Calculated properties

With r2SCAN meta-GGA, we obtain for Fe3Ni2 in I4/mmm a maximum atomic magnetic moment μ_max of 2.96 μ_B, a μ_0M_s of 2.02 T, a modulus of the electron spin polarization P(EF) of 60 % and an energy by which FM order is favored over the best competing order of 63 meV per magnetic atom. Experimentally, Fe0.6Ni0.4 (alloy, Fm-3m) has an ordered moment of 2.44 μB (polycrystal, for Fe, 298 K, disordered, neutron scattering). Experimentally, Fe0.6Ni0.4 (alloy, L1_0, P4/mmm) has a saturation magnetisation of 1.847 T (film, partially ordered, alternate monolayer deposition).
With r2SCAN meta-GGA, we obtain for Ca2RuNbO7 in No. 46 a maximum atomic magnetic moment μ_max of 1.58 μ_B, a μ_0M_s of 0.00 T and an energy by which FM order is favored over the best competing order of -29 meV per magnetic atom.
Calculations on MnVSiO4 in Imma with r²SCAN+U yield a maximum atomic magnetic moment μ_max of 4.17 μ_B, a μ_0M_s of 0.00 T and an energy by which FM order is favored over the best competing order of -210 meV per magnetic atom.
Calculations on dibarium ferrite in No. 40 with HSE06 hybrid DFT yield a maximum atomic magnetic moment μ_max of 3.76 μ_B, a μ_0M_s of 0.00 T and an energy by which FM order is favored over the best competing order of -185 meV per magnetic atom. Measurements on BaFeO2.5 (monoclinic vacancy-ordered perovskite, P21/c) find an ordered moment of 3.8 μB (for Fe, 300 K, neutron powder diffraction).
Calculations on LaSc3Si3 in P21/c with r2SCAN meta-GGA (remark: the magnetic order is undecided) yield a maximum atomic magnetic moment μ_max of 0.12 μ_B, a μ_0M_s of 0.03 T, a modulus of the electron spin polarization P(EF) of 16 % and an energy by which FM order is favored over the best competing order of -1 meV per magnetic atom.
With r2SCAN meta-GGA, we obtain for Ti3MoFe8 in No. 160 a maximum atomic magnetic moment μ_max of 2.55 μ_B, a μ_0M_s of 1.19 T and a modulus of the electron spin polarization P(EF) of 1 %.
Calculations on Cu2ZnFeAl3Te8 in No. 35 with r²SCAN+rVV10 yield a maximum atomic magnetic moment μ_max of 3.41 μ_B, a μ_0M_s of 0.00 T and an energy by which FM order is favored over the best competing order of -364 meV per magnetic atom.
With r2SCAN meta-GGA, we obtain for MnAl2VS5 in No. 10 a maximum atomic magnetic moment μ_max of 4.26 μ_B, a μ_0M_s of 0.00 T and an energy by which FM order is favored over the best competing order of -103 meV per magnetic atom.
Calculations on Ti3CrMn2C in No. 227 with r2SCAN meta-GGA yield a maximum atomic magnetic moment μ_max of 2.99 μ_B, a μ_0M_s of 0.29 T and a modulus of the electron spin polarization P(EF) of 13 %.
With r2SCAN meta-GGA, we obtain for NiCo3As4Te4 in No. 146 a maximum atomic magnetic moment μ_max of 0.34 μ_B, a μ_0M_s of 0.05 T, a modulus of the electron spin polarization P(EF) of 87 % and an energy by which FM order is favored over the best competing order of 8 meV per magnetic atom.
Calculations on Pr2MnTiO6 in No. 14 with r²SCAN+U (remark: 4f moments left out) yield a maximum atomic magnetic moment μ_max of 4.18 μ_B, a μ_0M_s of 0.00 T and an energy by which FM order is favored over the best competing order of -3 meV per magnetic atom.
With r2SCAN meta-GGA, we obtain for Al2IrO6 in P42/mnm a maximum atomic magnetic moment μ_max of 0.35 μ_B, a μ_0M_s of 0.00 T, a modulus of the electron spin polarization P(EF) of 0.00 % and an energy by which FM order is favored over the best competing order of -14 meV per magnetic atom.
Calculations on BeNiAl3BO8 in No. 26 with r²SCAN+U yield a maximum atomic magnetic moment μ_max of 1.69 μ_B, a μ_0M_s of 0.00 T and an energy by which FM order is favored over the best competing order of -2 meV per magnetic atom.
With r2SCAN meta-GGA, we obtain for MnCoP in No. 62 a maximum atomic magnetic moment μ_max of 3.15 μ_B, a modulus of the electron spin polarization P(EF) of 48 % and an energy by which FM order is favored over the best competing order of 49 meV per magnetic atom.
Calculations on ZrZn2 in No. 194 with r2SCAN meta-GGA yield a maximum atomic magnetic moment μ_max of 0.71 μ_B, a μ_0M_s of 0.26 T, a modulus of the electron spin polarization P(EF) of 29 % and an energy by which FM order is favored over the best competing order of 45.6 meV per magnetic atom. Measurements on ZrZn2 (Fd-3m) find a saturation magnetisation of 0.04 T.
Calculations on Mn2InTiTe5 in No. 11 with r²SCAN+rVV10 (remark: the magnetic order is undecided) yield a maximum atomic magnetic moment μ_max of 4.30 μ_B, a μ_0M_s of 0.46 T, a modulus of the electron spin polarization P(EF) of 67 % and an energy by which FM order is favored over the best competing order of 1 meV per magnetic atom.
With r²SCAN+U, we obtain for olivine lithium nickel phosphate a maximum atomic magnetic moment μ_max of 1.73 μ_B, a μ_0M_s of 0.00 T and an energy by which FM order is favored over the best competing order of -8 meV per magnetic atom. When LiNiPO4 (Pnma) is measured, the ordered moment is 2.2 μB (olivine, for Ni).
Calculations on CoNiGaAs in No. 31 with r2SCAN meta-GGA yield a maximum atomic magnetic moment μ_max of 0.58 μ_B, a μ_0M_s of 0.00 T, a modulus of the electron spin polarization P(EF) of 0.00 % and an energy by which FM order is favored over the best competing order of -7 meV per magnetic atom.
With r2SCAN meta-GGA, we obtain for Sc4CoNi2 in No. 166 (remark: the magnetic order is undecided) a maximum atomic magnetic moment μ_max of 1.01 μ_B, a μ_0M_s of 0.00 T, a modulus of the electron spin polarization P(EF) of 0.00 % and an energy by which FM order is favored over the best competing order of -6 meV per magnetic atom.
With r2SCAN meta-GGA, we obtain for K4Ag3NiTe4 in No. 111 (remark: the magnetic order is undecided) a maximum atomic magnetic moment μ_max of 0.90 μ_B, a μ_0M_s of 0.00 T and an energy by which FM order is favored over the best competing order of -1 meV per magnetic atom.
With r2SCAN meta-GGA, we obtain for Mn3CoB4 in Pm a maximum atomic magnetic moment μ_max of 2.28 μ_B, a μ_0M_s of 1.20 T, a modulus of the electron spin polarization P(EF) of 31 % and an energy by which FM order is favored over the best competing order of 52 meV per magnetic atom.
Calculations on orthorhombic dimanganese boride with r2SCAN meta-GGA yield a maximum atomic magnetic moment μ_max of 2.55 μ_B, a μ_0M_s of 0.00 T, a modulus of the electron spin polarization P(EF) of 0.00 % and an energy by which FM order is favored over the best competing order of -316 meV per magnetic atom.
With r²SCAN+rVV10, we obtain for BiCuVO6 in No. 1 a maximum atomic magnetic moment μ_max of 0.58 μ_B, a μ_0M_s of 0.02 T and a modulus of the electron spin polarization P(EF) of 39 %.
With r2SCAN meta-GGA, we obtain for CoNb4S8 in No. 194 a maximum atomic magnetic moment μ_max of 2.04 μ_B, a μ_0M_s of 0.00 T, a modulus of the electron spin polarization P(EF) of 0.00 % and an energy by which FM order is favored over the best competing order of -24 meV per magnetic atom.
With r2SCAN meta-GGA, we obtain for NbVInC in P-3m1 (remark: the magnetic order is undecided) a maximum atomic magnetic moment μ_max of 0.32 μ_B, a μ_0M_s of 0.00 T, a modulus of the electron spin polarization P(EF) of 0.00 % and an energy by which FM order is favored over the best competing order of -2 meV per magnetic atom.
With r2SCAN meta-GGA, we obtain for Cr4GeS8 in No. 216 a maximum atomic magnetic moment μ_max of 2.57 μ_B, a μ_0M_s of 0.00 T and an energy by which FM order is favored over the best competing order of -17 meV per magnetic atom.
With r²SCAN+rVV10, we obtain for Ni2RhS4 in No. 74 (remark: the magnetic order is undecided) a maximum atomic magnetic moment μ_max of 0.31 μ_B, a μ_0M_s of 0.02 T, a modulus of the electron spin polarization P(EF) of 5 % and an energy by which FM order is favored over the best competing order of -1 meV per magnetic atom.
Calculations on Cs4Li2Cu4CoAlF24 in No. 1 with r²SCAN+U (remark: the magnetic order is undecided) yield a maximum atomic magnetic moment μ_max of 3.06 μ_B, a μ_0M_s of 0.09 T and an energy by which FM order is favored over the best competing order of -58.1 meV per magnetic atom.
Calculations on La2CuTi2O8 in No. 7 with HSE06 hybrid DFT yield a maximum atomic magnetic moment μ_max of 0.69 μ_B, a μ_0M_s of 0.00 T and an energy by which FM order is favored over the best competing order of -151 meV per magnetic atom.
Calculations on GaNbWS5 in P3 with r²SCAN+rVV10 yield a maximum atomic magnetic moment μ_max of 1.07 μ_B, a μ_0M_s of 0.00 T and an energy by which FM order is favored over the best competing order of -1 meV per magnetic atom.
With HSE06 hybrid DFT, we obtain for perovskite ScVO3 a maximum atomic magnetic moment μ_max of 1.51 μ_B, a μ_0M_s of 0.00 T and an energy by which FM order is favored over the best competing order of -2 meV per magnetic atom.
With r2SCAN meta-GGA, we obtain for Ce2FeO5 in No. 62 a maximum atomic magnetic moment μ_max of 3.64 μ_B, a μ_0M_s of 0.00 T and an energy by which FM order is favored over the best competing order of -105 meV per magnetic atom.